Formula & Symmetry & Case & Functional & Remark & Result & measured \\
\hline
NbMoCo6 & P-6m2 & - & r²SCAN & - & bulk modulus 277 GPa & - \\
LiMgSCl & P4/mmm & - & r²SCAN & - & magnetization M 0.0 μB/atom & - \\
TlBi2ReO8 & C2/m & - & G0W0 from r²SCAN & - & theoretical QP gap at the G0W0 level 3.51 eV & - \\
Nb2Se & P4/nmm & - & r²SCAN+D4 & - & crystallographic density Dx 7.62 g/cm3; formation energy ΔEcp relative to the most competing phases 6 meV/atom; electronic density of states at the Fermi level N(EF) 0.63 per eV per atom & - \\
Cs2TlBiF6 & Fm-3m & - & SevenNet-l3i5 (machine-learned potential) & - & V/N 25 Å^3/atom & volume 23.01 Å³/atom (diffraction) \\
TaVMoP3 & P-6 & - & PBE+rVV10L & - & ΔHf -0.8 eV per atom & - \\
BaSiF6 & R-3m & - & r²SCAN, quasi-harmonic to first order & - & average linear CTE at 300 K (r2SCAN) 18.9 ×10⁻⁶ K⁻¹; mode-averaged Grüneisen parameter at 300 K calculated with the r²SCAN functional 1.38 & - \\
zinc-blende CdS & - & +1% (111) biaxial strain & LDA & - & E_strain 1.580 meV/atom; average in-plane stress (tensile positive) 1.033 GPa & - \\
ThFe2CAs & Cmcm & - & r²SCAN & - & ΔHf -0.5 eV per atom & - \\
EuZrS3 & Pnma & - & r²SCAN & - & crystallographic density Dx 4.91 g/cm3; formation energy ΔEcp relative to the most competing phases -16 meV/atom; cohesive energy (E_coh) 5.44 eV per atom & - \\
LiTiNi2 & Fm-3m & - & PBEsol & - & crystallographic density Dx 6.04 g/cm3; electronic density of states at the Fermi level N(EF) 0.79 per eV per atom & - \\
YMn2P2 & I4/mmm & - & r²SCAN & - & ΔHf -0.9 eV per atom & - \\
Ti2NbAs & P42/mmc & - & PBEsol with the coupling to phonons & - & Sommerfeld constant γ 26.93 mJ/(mol K²) & - \\
K4V13O8F14 & Cmmm & - & r²SCAN+U & - & crystallographic density Dx 4.09 g/cm3; formation energy ΔEcp relative to the most competing phases 37 meV/atom & - \\
TiVC2 & P4/mmm & - & r²SCAN & - & ΔHf -0.8 eV per atom & - \\
Ag2AlInTe4 & I-4 & - & PBEsol & doubtful & average ε∞ 11.19; directionally averaged long-wavelength refractive index 3.346 & - \\